DFT-r2SCAN gives Hf3Ni4Bi2Sb2 (I-42m) an electron effective mass m* of 0.45 m₀.
PBEsol+DMFT predicts that WNi2 (Cmcm) has a largest local d moment surviving at long times in the paramagnet of 0.036 μB, a largest instantaneous d-shell moment m_inst of 1.046 μB and a quasiparticle mass renormalization of 1.193.
r2SCAN+U predicts that CoVO4 (Cmcm) has an ω_max of 1018 cm^-1, a highest LO phonon frequency at Γ of 1015 cm^-1, a phonon band center of 452 cm^-1, a TD derived from the average phonon frequency of 868 K, a maximum phonon gap of 99 cm^-1 and a zero-point vibrational energy of 84.1 meV atom⁻¹.
DFT (LDA) gives Ge4SeTe3 (Pm) (-1.6% uniaxial strain along [100]) (remark: doubtful: the gap is so narrow that the bands may be inverted) a hole effective mass (harmonic mean over directions) of 0.086 m₀.
MACE-MPA-0 (machine-learned potential) predicts that ZnBe4Se2Te3 (I-4m2) has a modulus of rigidity (Hill average) of 32.61 GPa, a modulus of elasticity (Hill average) of 83.84 GPa, a second-order elastic constant C11 of 112.3 GPa, a second-order elastic constant C12 of 27.20 GPa, a second-order elastic constant C13 of 50.89 GPa and a second-order elastic constant C33 of 105.3 GPa.
DFT-r2SCAN gives PdCu6 (R-3m) a distance between nearest copper atoms of 2.40 Å and a shortest Pd–Cu bond length of 2.52 Å.
r2SCAN+rVV10 gives Li2AgLaI6 (R3) a ⟨V_Bader⟩(Li) of 4.3 Å³, a ⟨V_Bader⟩(Ag) of 21.6 Å³, a ⟨V_Bader⟩(La) of 22.8 Å³ and a ⟨V_Bader⟩(I) of 48.3 Å³.
a hybrid's calculation of manganese's light (HSE06 ΔSCF on r2SCAN+U's structure, scaled to measurement) gives Ca2HfO4 (Pbca) a photon energy of Mn(II) emission of 2.087 eV.
DFT-r2SCAN gives gallium phosphide (P42/mnm) (at 300 K) a percentage ratio of third-order to harmonic forces under classical thermal sampling of 17, a percent of heat-carrying phonon scattering due to four-phonon processes of 12 and a coherence contribution to lattice thermal conductivity in percent of 0.00.
DFT-r2SCAN gives MgZrTa (Cmme) an imaginary part of the interband dielectric function at 0.5 eV of 127, an imaginary part of the interband dielectric function at 0.75 eV of 84, an imaginary part of the interband dielectric function at 1 eV of 52, an imaginary part of the interband dielectric function at 1.25 eV of 29, an imaginary part of the interband dielectric function at 1.5 eV of 27 and an imaginary part of the interband dielectric function at 2 eV of 19.
DFT-r2SCAN predicts that Ca2Pt7AlAs3 (I-4m2) (remark: metallic, and in good metals electrons carry most of the heat) has a B/G of 3.26, a speed of longitudinal sound waves of 4.12 km s⁻¹, a sound velocity vT (shear mode) of 1.92 km s⁻¹, an average acoustic velocity of 2.17 km s⁻¹, a Debye temperature θD of 246 K and a minimum lattice thermal conductivity of 0.65 W/(m·K).
DFT-r2SCAN predicts that the (100) face of PrAsSe (P4/nmm) (top layer PrAsSe, then PrAsSe) has a surface relaxation Δz of the outer Pr atoms (relative to the slab center, outward positive) of -0.14 Å, a surface relaxation Δz of the outer As atoms (relative to the slab center, outward positive) of -0.11 Å and a surface relaxation Δz of the outer Se atoms (relative to the slab center, outward positive) of 0.23 Å.
r2SCAN+U predicts that CaFeF5 (P21/c) has a principal component of the electric field gradient at the calcium site of 2.11 ×10²¹ V/m², an asymmetry parameter of the electric field gradient at Ca of 0.90, an unsigned quadrupole coupling constant (QCC) of Ca of 2.08 MHz, a highest-frequency Ca NQR line of 0.407 MHz, a principal component of the electric field gradient at the iron site of 5.52 ×10²¹ V/m² and an asymmetry parameter of the electric field gradient at Fe of 0.10.
RPA@r2SCAN gives Nb2Cr3Mo (R-3m) an alloy formation enthalpy from the Fd-3m parent compounds NbCr2 and NbMo2 of 10.98 meV atom⁻¹.
HSE06+D3 gives KAlTe2 (C2/c) a computed direct band gap of 2.85 eV, a computed Eg^SOC of 2.74 eV, a density ρ of 4.04 g/cm^3 and an energy relative to competing phases of 36 meV atom⁻¹.
r2SCAN+U shifted to the HSE06 gap predicts that ZnNiP4O12 (C2/c) has a refractive index at 589 nm nearly normal to the bc plane of 1.64, a real part of the refractive index for E ∥ b at 589 nm of 1.65 and a principal refractive index at 589 nm (axis inclined 8° to c) of 1.66.
revTPSS gives HfB2O5 (P21/c) an isotropic shear modulus of 143 GPa, an E (polycrystalline average) of 355 GPa, a Poisson's ratio of a randomly oriented polycrystal of 0.244, a second-order elastic constant C11 of 401 GPa, a second-order elastic constant C12 of 144 GPa and a second-order elastic constant C13 of 108 GPa.
optB86b-vdW gives α-uranium disilicide a formation energy from the elements of -0.3 eV atom⁻¹. In experiments on it, the formation enthalpy is -131 kJ/mol (direct-reaction calorimetry).
r2SCAN+rVV10 gives Ba2RhPt3Bi4 (P-4m2) an imaginary part of the interband dielectric function at 3 eV of 9.3 and an imaginary part of the interband dielectric function at 5 eV of 9.2.
DFT-r2SCAN gives olivine-type Mg2SiSe4 (at 600 K) a percentage ratio of third-order to harmonic forces under classical thermal sampling of 25, a percent of heat-carrying phonon scattering due to four-phonon processes of 12 and a coherence contribution to lattice thermal conductivity in percent of 20.
PET-MAD-S 1.6 (machine-learned potential) predicts that TaW2Ru (Fm-3m) has a modulus of rigidity (Hill average) of 95.73 GPa, a modulus of elasticity (Hill average) of 254.1 GPa, a second-order elastic constant C11 of 382.6 GPa, a second-order elastic constant C12 of 175.8 GPa, a second-order elastic constant C44 of 90.91 GPa and a polycrystalline Poisson's ratio ν (Hill average) of 0.327.
r2SCAN with HSE06 band edges predicts that In vacancy in InGa3N4 (P3m1) (remark: further charges may be stable) has a zero-phonon line energy E_ZPL for capture of an electron by the defect with charge +2 of 1.38 eV, a lattice reorganization energy λ (e⁻ capture, initial q = +2) of 0.63 eV, a PL peak position for radiative electron capture by the +2 charge state of 0.75 eV and a luminescence band width at 300 K for capture of an electron by the defect with charge +2 of 0.47 eV.
DFT-r2SCAN predicts that FeNi3Cu4 (C2/m) has a principal component of the electric field gradient at the iron site of 3.91 ×10²¹ V/m² and an asymmetry parameter of the electric field gradient at Fe of 0.95.
DFT-HSE06 gives scandium monotelluride (P4/nmm) (remark: doubtful: it includes the strain energy of another functional's geometry) a formation energy from the elements of -1.3 eV atom⁻¹.
DFT-r2SCAN gives Ti6CN2 (P42/mnm) a Ti-projected mean phonon frequency of 267 cm^-1, a C-projected mean phonon frequency of 583 cm^-1 and a N-projected mean phonon frequency of 538 cm^-1.
r2SCAN+rVV10 predicts that MnTeS (P3m1) has a DOS at the Fermi level (SOC included) of 0.34 per eV per atom.
MACE-MPA-0 (machine-learned potential) predicts that NbIrRhPt (Pmmm) has a min. optical phonon freq. at Γ (imag. as negative) of 117.0 cm^-1.
DFT-r2SCAN predicts that Ta4CoRh (P4/mcc) has an ωp of 3.01 eV, a √⟨v_F²⟩ of 2.96 ×10⁵ m/s, an electrical resistivity times electron MFP of 16.9 ×10⁻¹⁶ Ω m², a smallest principal plasma frequency of 2.80 eV, a largest principal plasma frequency of 3.38 eV and a ρλ product along the best axis of 13.5 ×10⁻¹⁶ Ω m².
DFT-r2SCAN predicts that Mg2ScPN4 (Pmn21) has a static relative permittivity of 10.
r2SCAN+U predicts that monoclinic double perovskite strontium cobalt tungstate has an rms atomic displacement of strontium per Cartesian direction at 298 K of 0.088 Å, an rms atomic displacement of cobalt per Cartesian direction at 298 K of 0.068 Å, an rms atomic displacement of tungsten per Cartesian direction at 298 K of 0.058 Å and an rms atomic displacement of oxygen per Cartesian direction at 298 K of 0.092 Å.
DFT-r2SCAN gives AlVMoO7 (Pnma) (at 600 K) a percentage ratio of third-order to harmonic forces under classical thermal sampling of 19, a percent of heat-carrying phonon scattering due to four-phonon processes of 33 and a coherence contribution to lattice thermal conductivity in percent of 47.
DFT-HSE06 predicts that Sb on the Ge site (Sb_Ge) in ZnGa2GeN4 (I-42m) has a charge-state transition level (0/+) referenced to the VBM of 2.96 eV and a charge-state transition level (0/+) under the CBM of 0.03 eV.